Q: What does r2SCAN+rVV10 give for the (311) surface of Re4As5S4 [F-43m]?
A: The surface energy γ is 1.21 J m-2.

Q: What does r2SCAN+U give for Ba2La2CoTe2O12 [R-3]?
A: The stiffness matrix element C15 is -0.1 GPa.

Q: What does r2SCAN+rVV10 give for monoclinic C4H14F4N2Si [P21/c]?
A: The electron density-of-states effective mass is 1.4 m_0, the effective DOS Nc (T = 300 K) is 4.2e+19 cm^-3, the energy separation to the next conduction band is 0.82 eV, the mh is 3.3 m_0, the m*_DOS,h is 3.5 m_0 and the hole effective density of states (Nv) at 300 K is 1.7e+20 cm^-3.

Task: estimate the r2SCAN+rVV10 with HSE06 band edges result for SrZnO2(101) covered by AlP(110).
Answer: hole barrier from the film into the substrate 0.85 eV and electron barrier from the substrate into the film -0.74 eV

Task: estimate the PBEsol result for Ga3AlPAs3 [R3m] (at 4 GPa).
Answer: atomic volume 21.0 Å^3/atom

Q: What does r2SCAN+rVV10 give for Ba3La2UAs6 [C2/m]?
A: The electron effective mass along b is 18 m_0, the a-axis electron effective mass is 20 m_0 and the effective electron mass along c* is 28 m_0.

Task: estimate the PBEsol result for P substituting for As in Ta4InC2As [P-6m2] (1 in 4).
Answer: substitution energy E_sub -0.73 eV

Q: What does PBE0 give for scheelite-type NaIO4 [I41/a]?
A: The atomic volume is 14.4 Å^3/atom.
Experimentally, it has a volume of 14.18 Å³/atom (diffraction).

Task: estimate the r2SCAN result for Ga on In's site in amorphous In2O3 (mean over sites, Fermi level at the valence band's top, against α-Ga and tetragonal In) (remark: the same calculation in HSE06 failed its lab check; a learned potential made the glass).
Answer: defect formation enthalpy in charge state +1 -0.42 eV and defect formation enthalpy in charge state 0 -0.37 eV

Q: What does PET-OMAD-S (machine-learned potential) give for tetragonal ordered Rb0.5Na0.5CaAs0.5Sb0.5 [P4mm] (remark: without LO-TO splitting)?
A: The ω_max(Γ) is 215 cm⁻¹.

Q: What does MACE-MPA-0 (machine-learned potential) give for rhombohedral LaCuZn2 [R3m]?
A: The elastic constant C44 is 19.74 GPa, the Hill-averaged Poisson ratio is 0.334, the aggregate compressional wave velocity VP is 3.629 km s⁻¹, the transverse sound velocity vt of the polycrystalline aggregate is 1.811 km s⁻¹ and the elastic Debye temperature θD is 220.5 K.

Q: What does r2SCAN give for a dilute Sc solute in Ti3ZnN [Pm-3m] (remark: it replaces Ti)?
A: The solution energy at the solubility limit is 0.30 eV and the volume difference relative to the pure host is 4.6 Å³ per solute atom.

Task: estimate the r2SCAN+rVV10 result for NaTlGa2Cl8 [R-3].
Answer: E_form -1.55 eV per atom

Task: estimate the HSE06 result for Va_B in tetragonal Ag2InBSe4 [I-4].
Answer: triple acceptor level (2−/3−) above Ev 1.18 eV and triple acceptor level (2−/3−) below Ec 0.33 eV

Q: What does LC-ωPBE give for wolframite-type MnMoO4 (-2.25% isotropic strain within the (001) plane)?
A: The calculated energy gap is 6.12 eV.

Task: estimate the r2SCAN result for tetragonal ScMoRh6 [P4/mmm].
Answer: interband ε2 at 0.5 eV 62, interband ε2 at 0.75 eV 57, interband ε2 at 1 eV 57, interband ε2 at 1.25 eV 59, interband ε2 at 1.5 eV 66 and interband ε2 at 2 eV 41